crystal  space group  system  functional  remark  volume [Å³ per atom]  experiment
Hf-Ti-Ir compound Hf2TiIr3  Immm, orthorhombic  -  DFT (r2SCAN)  -  16.9  -
Ca-Ir-Pt-Ga compound CaIrPtGa2  P4/nmm, tetragonal  -  DFT (r2SCAN)  -  18.5  -
BaPdSiGe2  I4mm  -  DFT (r2SCAN)  -  21.1  -
Ra4Hf3TiO12  P4/mmm  -  hybrid DFT (HSE06)  -  14.5  -
Hf-Ru-Ga compound Hf2Ru3Ga  P4/mmm, tetragonal  -  DFT (r2SCAN)  -  15.7  -
AgBi2S3Cl  P21/m, monoclinic  biaxially strained by -1% in the (001) plane  DFT-PBEsol  -  22.4  unstrained AgBi2S3Cl (P21/m): volume 23.39 Å³/atom (diffraction)
In5GaAs2Sb4  C2  -  DFT (LDA)  -  30.6  -
lead copper oxide PbCu2O3  Pmmn, orthorhombic  -  hybrid DFT (HSE06)  doubtful: it relaxed to a cell whose proportions differ from the given one's by over 8%  16.0  -
Nb-W-Mn compound NbWMn4  P-3m1, trigonal  -  DFT-PBEsol  -  12.3  -
ordered Si0.5Ge0.5  R-3m, rhombohedral  -  DFT (r2SCAN)  -  21.4  -
molybdenum gallium carbide Mo8Ga40C  R-3, rhombohedral  -  DFT (r2SCAN)  -  17.1  -
Re-Ni compound ReNi5  P-62m, hexagonal  -  DFT-PBEsol  -  11.0  -
Ir-Co-Ag compound Ir2Co3Ag  P3m1, trigonal  -  optB88-vdW  -  13.5  -
potassium mercury gold chloride KHg2AuCl8  P-1, triclinic  -  r2SCAN+rVV10  -  27.9  -
Hf-Tc-Al compound Hf3TcAl2  P-3m1, trigonal  -  DFT (r2SCAN)  -  18.0  -
Nb-Co compound NbCo  P4/mmm, tetragonal  -  BEEF-vdW  -  14.2  -